* Am1 O8 Sr6 [Fm-3m, no. 225]: r2SCAN meta-GGA effective valence band density of states (300 K) 7.1e+19 cm^-3, energy separation to the next valence band of the same spin 0.46 eV, ΔE to VB top of opposite spin 1.66 eV
* SrBi2PbO6 [R3]: BEEF-vdW (remark: doubtful: it includes the strain energy of another functional's geometry) ΔHf -1.51 eV/atom
* glassy Zr0.48Al0.32Hf0.2O1.84: r²SCAN+rVV10 (remark: a learned potential made the glass) ε∞ 4.15, relative permittivity εr (static) 20.4
* Ba2FePbO6 [Fm-3m], at 12 GPa: r2SCAN meta-GGA (remark: not the ground state) computed band gap 0.00 eV
* As2 Mo2 P1 [Cm, no. 8]: PET-OMat-S (machine-learned potential) transverse acoustic velocity vT in polycrystalline form 3.085 km/s, Debye temperature from elastic constants 395.6 K
* Ag2 O1 Sr4 [I4/mmm, no. 139]: r2SCAN meta-GGA average Bader volume of Sr 22.5 Å^3, average Bader volume of Ag 50.6 Å^3, average Bader volume of O 17.9 Å^3
* Ba1 Li2 Te6 Y4 [P3m1, no. 156]: r²SCAN, from the optical spectrum Drude plasma energy ħω_p 2.07 eV
* zinc blende ZnTe: HSE06+D3 computed band gap 2.43 eV [measured: band gap 2.39 eV (2 K)]
* LaInS2 [R-3m]: HSE06 hybrid DFT computed direct gap Eg,dir 2.702 eV
* S1 Se2 Zn3 [P3m1, no. 156]: DFT (PBEsol) me* 0.12 mₑ
* TlCoF4 [C2/c]: r²SCAN+U shortest Co–F bond length 1.83 Å, shortest Tl–F bond length 2.63 Å
* As3 P2 Sc6 Sn1 [C2/m, no. 12]: r2SCAN meta-GGA average interband dielectric loss factor ε″ over the 800–2500 nm band 15
* I2 O6 Pb3 Se2 [C2/c, no. 15]: r2SCAN meta-GGA shear elastic modulus 14.2 GPa, Young's modulus (Y) 35.0 GPa, Poisson's ratio (μ) 0.23, volumetric mass density 6.56 g/cc, bulk modulus 17.9 GPa, Ranganathan–Ostoja-Starzewski anisotropy index 1.5 [measured: I2 O6 Pb3 Se2 (monoclinic): density 6.84 g/cm³ (calculated from X-ray cell)]
* Co5Si3 [P63/mcm]: r2SCAN meta-GGA incompressibility 197 GPa
* Al1 B4 Cr2 V1 [Pmmm, no. 47]: r2SCAN meta-GGA unit-cell edge length a 2.935 Å, b-axis length 2.943 Å, unit cell dimension c 8.064 Å, volumetric mass density 5.367 g/cc, nearest-neighbor distance averaged over all atoms 1.961 Å
* Cs2 Hf1 Na2 Te4 [C222, no. 21]: DFT-LDA V/N 39.5 Å3/atom